Calculated properties

rocksalt rubidium iodide (RbI); r2SCAN+rVV10; constant-volume heat capacity at 50 K: 38.0 J/(mol K); constant-volume heat capacity at 100 K: 46.4 J/(mol K); constant-volume heat capacity at 200 K: 49.0 J/(mol K); constant-volume heat capacity at 298 K: 49.4 J/(mol K); constant-volume heat capacity at 600 K: 49.8 J/(mol K); constant-volume heat capacity at 1000 K: 49.8 J/(mol K); vs experimental value: heat capacity = 51.86 J/(mol K) (rock salt, single crystal, 298 K)
SrAu$_2$Ge$_2$ (I4/mmm, tetragonal); r²SCAN; constant-volume heat capacity at 50 K: 66.5 J/(mol K); constant-volume heat capacity at 100 K: 101.0 J/(mol K); constant-volume heat capacity at 200 K: 117.5 J/(mol K); constant-volume heat capacity at 298 K: 121.5 J/(mol K); constant-volume heat capacity at 600 K: 124.0 J/(mol K); constant-volume heat capacity at 1000 K: 124.5 J/(mol K)
TmPd2Si2 (I4/mmm); r²SCAN; constant-volume heat capacity at 50 K: 37.5 J/(mol K); constant-volume heat capacity at 100 K: 73.0 J/(mol K); constant-volume heat capacity at 200 K: 103.5 J/(mol K); constant-volume heat capacity at 298 K: 114.0 J/(mol K); constant-volume heat capacity at 600 K: 122.0 J/(mol K); constant-volume heat capacity at 1000 K: 123.5 J/(mol K)
BaZn$_2$As$_2$ (P$\bar{3}$m1, trigonal); r²SCAN; constant-volume heat capacity at 50 K: 50.5 J/(mol K); constant-volume heat capacity at 100 K: 93.5 J/(mol K); constant-volume heat capacity at 200 K: 115.5 J/(mol K); constant-volume heat capacity at 298 K: 120.5 J/(mol K); constant-volume heat capacity at 600 K: 123.5 J/(mol K); constant-volume heat capacity at 1000 K: 124.5 J/(mol K)
LaNb(PO$_4$)$_2$(SO$_4$) (Cc, monoclinic); r²SCAN; constant-volume heat capacity at 50 K: 60 J/(mol K); constant-volume heat capacity at 100 K: 129 J/(mol K); constant-volume heat capacity at 200 K: 219 J/(mol K); constant-volume heat capacity at 298 K: 277 J/(mol K); constant-volume heat capacity at 600 K: 366 J/(mol K); constant-volume heat capacity at 1000 K: 400 J/(mol K)
La$_7$Rh$_3$ (P6$_3$mc, hexagonal); r²SCAN; constant-volume heat capacity at 50 K: 170 J/(mol K); constant-volume heat capacity at 100 K: 224 J/(mol K); constant-volume heat capacity at 200 K: 243 J/(mol K); constant-volume heat capacity at 298 K: 246 J/(mol K); constant-volume heat capacity at 600 K: 249 J/(mol K); constant-volume heat capacity at 1000 K: 249 J/(mol K)
EuI2 (P21/c); r2SCAN+rVV10; constant-volume heat capacity at 50 K: 51.6 J/(mol K); constant-volume heat capacity at 100 K: 67.5 J/(mol K); constant-volume heat capacity at 200 K: 72.9 J/(mol K); constant-volume heat capacity at 298 K: 73.8 J/(mol K); constant-volume heat capacity at 600 K: 74.7 J/(mol K); constant-volume heat capacity at 1000 K: 74.7 J/(mol K)
LaBiSe$_3$ (P2$_1$/m, monoclinic); r2SCAN+rVV10; constant-volume heat capacity at 50 K: 60.5 J/(mol K); constant-volume heat capacity at 100 K: 100.0 J/(mol K); constant-volume heat capacity at 200 K: 117.5 J/(mol K); constant-volume heat capacity at 298 K: 121.5 J/(mol K); constant-volume heat capacity at 600 K: 124.0 J/(mol K); constant-volume heat capacity at 1000 K: 124.5 J/(mol K)
hcp ruthenium (Ru) (P6$_3$/mmc, hexagonal); r²SCAN; constant-volume heat capacity at 50 K: 3.4 J/(mol K); constant-volume heat capacity at 100 K: 13.3 J/(mol K); constant-volume heat capacity at 200 K: 21.0 J/(mol K); constant-volume heat capacity at 298 K: 23.1 J/(mol K); constant-volume heat capacity at 600 K: 24.5 J/(mol K); constant-volume heat capacity at 1000 K: 24.8 J/(mol K); vs experimental value: heat capacity = 23.3 J/(mol K) (cph, 273 K)
KAgZrSeS2 (P21/m); r²SCAN; constant-volume heat capacity at 50 K: 51.6 J/(mol K); constant-volume heat capacity at 100 K: 98.4 J/(mol K); constant-volume heat capacity at 200 K: 132.0 J/(mol K); constant-volume heat capacity at 298 K: 141.0 J/(mol K); constant-volume heat capacity at 600 K: 147.6 J/(mol K); constant-volume heat capacity at 1000 K: 148.8 J/(mol K)
Ca2LuNbO6 (P21/c); r²SCAN; constant-volume heat capacity at 50 K: 31 J/(mol K); constant-volume heat capacity at 100 K: 87 J/(mol K); constant-volume heat capacity at 200 K: 163 J/(mol K); constant-volume heat capacity at 298 K: 200 J/(mol K); constant-volume heat capacity at 600 K: 234 J/(mol K); constant-volume heat capacity at 1000 K: 244 J/(mol K)
Tl$_2$TeS$_3$ (Pnma, orthorhombic); r2SCAN+rVV10; constant-volume heat capacity at 50 K: 76.2 J/(mol K); constant-volume heat capacity at 100 K: 111.0 J/(mol K); constant-volume heat capacity at 200 K: 135.6 J/(mol K); constant-volume heat capacity at 298 K: 142.8 J/(mol K); constant-volume heat capacity at 600 K: 147.6 J/(mol K); constant-volume heat capacity at 1000 K: 148.8 J/(mol K)
Y2CuB4O10 (P2_1/c); r²SCAN; constant-volume heat capacity at 50 K: 20 J/(mol K); constant-volume heat capacity at 100 K: 75 J/(mol K); constant-volume heat capacity at 200 K: 175 J/(mol K); constant-volume heat capacity at 298 K: 250 J/(mol K); constant-volume heat capacity at 600 K: 359 J/(mol K); constant-volume heat capacity at 1000 K: 398 J/(mol K)
Ba$_2$CoB$_6$O$_{12}$ (R$\bar{3}$, rhombohedral); r2SCAN+U; constant-volume heat capacity at 50 K: 61 J/(mol K); constant-volume heat capacity at 100 K: 147 J/(mol K); constant-volume heat capacity at 200 K: 246 J/(mol K); constant-volume heat capacity at 298 K: 313 J/(mol K); constant-volume heat capacity at 600 K: 428 J/(mol K); constant-volume heat capacity at 1000 K: 481 J/(mol K)
Mg$_2$GaCr$_3$S$_8$ (R$\bar{3}$m, rhombohedral); r²SCAN; constant-volume heat capacity at 50 K: 43 J/(mol K); constant-volume heat capacity at 100 K: 144 J/(mol K); constant-volume heat capacity at 200 K: 265 J/(mol K); constant-volume heat capacity at 298 K: 307 J/(mol K); constant-volume heat capacity at 600 K: 337 J/(mol K); constant-volume heat capacity at 1000 K: 344 J/(mol K)
CaTiSiO$_5$ (calcium titanium silicate) (C2/c, monoclinic); r²SCAN; constant-volume heat capacity at 50 K: 15.2 J/(mol K); constant-volume heat capacity at 100 K: 50.4 J/(mol K); constant-volume heat capacity at 200 K: 106.4 J/(mol K); constant-volume heat capacity at 298 K: 139.2 J/(mol K); constant-volume heat capacity at 600 K: 178.4 J/(mol K); constant-volume heat capacity at 1000 K: 191.2 J/(mol K); vs experimental value: CaTiSiO5 (P21/c): heat capacity = 139 J/(mol K) (powder, 300 K, DSC)
Zr2ON2 (I4/mmm); r²SCAN; constant-volume heat capacity at 50 K: 13.5 J/(mol K); constant-volume heat capacity at 100 K: 38.0 J/(mol K); constant-volume heat capacity at 200 K: 73.5 J/(mol K); constant-volume heat capacity at 298 K: 93.0 J/(mol K); constant-volume heat capacity at 600 K: 114.5 J/(mol K); constant-volume heat capacity at 1000 K: 121.0 J/(mol K)
Lu$_3$AlO$_6$ (R$\bar{3}$, rhombohedral); r²SCAN; constant-volume heat capacity at 50 K: 29 J/(mol K); constant-volume heat capacity at 100 K: 75 J/(mol K); constant-volume heat capacity at 200 K: 151 J/(mol K); constant-volume heat capacity at 298 K: 192 J/(mol K); constant-volume heat capacity at 600 K: 232 J/(mol K); constant-volume heat capacity at 1000 K: 243 J/(mol K)
CsEuBr$_3$ (cesium europium bromide) (Pnma, orthorhombic); r2SCAN+rVV10; constant-volume heat capacity at 50 K: 85.0 J/(mol K); constant-volume heat capacity at 100 K: 110.5 J/(mol K); constant-volume heat capacity at 200 K: 121.0 J/(mol K); constant-volume heat capacity at 298 K: 123.0 J/(mol K); constant-volume heat capacity at 600 K: 124.5 J/(mol K); constant-volume heat capacity at 1000 K: 124.5 J/(mol K)
Eu$_3$GaO$_6$ (Cmc2$_1$, orthorhombic); r²SCAN; constant-volume heat capacity at 50 K: 37 J/(mol K); constant-volume heat capacity at 100 K: 94 J/(mol K); constant-volume heat capacity at 200 K: 169 J/(mol K); constant-volume heat capacity at 298 K: 204 J/(mol K); constant-volume heat capacity at 600 K: 236 J/(mol K); constant-volume heat capacity at 1000 K: 244 J/(mol K)
Sr$_2$SnSbAs (P2$_1$/m, monoclinic); r2SCAN+rVV10; constant-volume heat capacity at 50 K: 61.0 J/(mol K); constant-volume heat capacity at 100 K: 99.5 J/(mol K); constant-volume heat capacity at 200 K: 117.5 J/(mol K); constant-volume heat capacity at 298 K: 121.5 J/(mol K); constant-volume heat capacity at 600 K: 124.0 J/(mol K); constant-volume heat capacity at 1000 K: 124.5 J/(mol K)
PbZrO$_3$ (PZO) (Pbam, orthorhombic); r²SCAN; constant-volume heat capacity at 50 K: 28.0 J/(mol K); constant-volume heat capacity at 100 K: 56.0 J/(mol K); constant-volume heat capacity at 200 K: 89.5 J/(mol K); constant-volume heat capacity at 298 K: 104.5 J/(mol K); constant-volume heat capacity at 600 K: 118.5 J/(mol K); constant-volume heat capacity at 1000 K: 122.5 J/(mol K)
Sc2In4O9 (P-3c1); r²SCAN; constant-volume heat capacity at 50 K: 38 J/(mol K); constant-volume heat capacity at 100 K: 114 J/(mol K); constant-volume heat capacity at 200 K: 236 J/(mol K); constant-volume heat capacity at 298 K: 296 J/(mol K); constant-volume heat capacity at 600 K: 351 J/(mol K); constant-volume heat capacity at 1000 K: 366 J/(mol K)
Cs$_2$Li$_3$GaO$_4$ (Ibam, orthorhombic); r²SCAN; constant-volume heat capacity at 50 K: 48 J/(mol K); constant-volume heat capacity at 100 K: 93 J/(mol K); constant-volume heat capacity at 200 K: 163 J/(mol K); constant-volume heat capacity at 298 K: 200 J/(mol K); constant-volume heat capacity at 600 K: 235 J/(mol K); constant-volume heat capacity at 1000 K: 244 J/(mol K)
Sr$_3$CaCoO$_6$ (R$\bar{3}$c, rhombohedral); r2SCAN+U; constant-volume heat capacity at 50 K: 32 J/(mol K); constant-volume heat capacity at 100 K: 97 J/(mol K); constant-volume heat capacity at 200 K: 186 J/(mol K); constant-volume heat capacity at 298 K: 226 J/(mol K); constant-volume heat capacity at 600 K: 261 J/(mol K); constant-volume heat capacity at 1000 K: 270 J/(mol K)
Mg$_2$MnF$_6$ (P$\bar{3}$1m, trigonal); r2SCAN+U; constant-volume heat capacity at 50 K: 21.6 J/(mol K); constant-volume heat capacity at 100 K: 74.7 J/(mol K); constant-volume heat capacity at 200 K: 152.1 J/(mol K); constant-volume heat capacity at 298 K: 185.4 J/(mol K); constant-volume heat capacity at 600 K: 213.3 J/(mol K); constant-volume heat capacity at 1000 K: 220.5 J/(mol K)
CaMgZnF$_6$ (P$\bar{3}$1c, trigonal); r²SCAN; constant-volume heat capacity at 50 K: 29.7 J/(mol K); constant-volume heat capacity at 100 K: 86.4 J/(mol K); constant-volume heat capacity at 200 K: 160.2 J/(mol K); constant-volume heat capacity at 298 K: 189.9 J/(mol K); constant-volume heat capacity at 600 K: 215.1 J/(mol K); constant-volume heat capacity at 1000 K: 221.4 J/(mol K)
Sn2(BF4)F3 (Pnma); r2SCAN+rVV10; constant-volume heat capacity at 50 K: 73 J/(mol K); constant-volume heat capacity at 100 K: 121 J/(mol K); constant-volume heat capacity at 200 K: 171 J/(mol K); constant-volume heat capacity at 298 K: 197 J/(mol K); constant-volume heat capacity at 600 K: 230 J/(mol K); constant-volume heat capacity at 1000 K: 242 J/(mol K)
PdGeS$_3$ (C2/m, monoclinic); r2SCAN+rVV10; constant-volume heat capacity at 50 K: 27.5 J/(mol K); constant-volume heat capacity at 100 K: 58.5 J/(mol K); constant-volume heat capacity at 200 K: 95.5 J/(mol K); constant-volume heat capacity at 298 K: 109.5 J/(mol K); constant-volume heat capacity at 600 K: 120.5 J/(mol K); constant-volume heat capacity at 1000 K: 123.0 J/(mol K)
Y$_2$CrSbO$_7$ (Imma, orthorhombic); r2SCAN+U; constant-volume heat capacity at 50 K: 24 J/(mol K); constant-volume heat capacity at 100 K: 77 J/(mol K); constant-volume heat capacity at 200 K: 162 J/(mol K); constant-volume heat capacity at 298 K: 207 J/(mol K); constant-volume heat capacity at 600 K: 253 J/(mol K); constant-volume heat capacity at 1000 K: 266 J/(mol K)
SrCeI$_4$ (C2/c, monoclinic); r2SCAN+U; constant-volume heat capacity at 50 K: 99.6 J/(mol K); constant-volume heat capacity at 100 K: 133.8 J/(mol K); constant-volume heat capacity at 200 K: 145.2 J/(mol K); constant-volume heat capacity at 298 K: 147.6 J/(mol K); constant-volume heat capacity at 600 K: 149.4 J/(mol K); constant-volume heat capacity at 1000 K: 149.4 J/(mol K)
Zn$_2$GeAs$_4$ (Pnma, orthorhombic); r²SCAN; constant-volume heat capacity at 50 K: 54.6 J/(mol K); constant-volume heat capacity at 100 K: 112.0 J/(mol K); constant-volume heat capacity at 200 K: 153.3 J/(mol K); constant-volume heat capacity at 298 K: 164.5 J/(mol K); constant-volume heat capacity at 600 K: 172.2 J/(mol K); constant-volume heat capacity at 1000 K: 173.6 J/(mol K)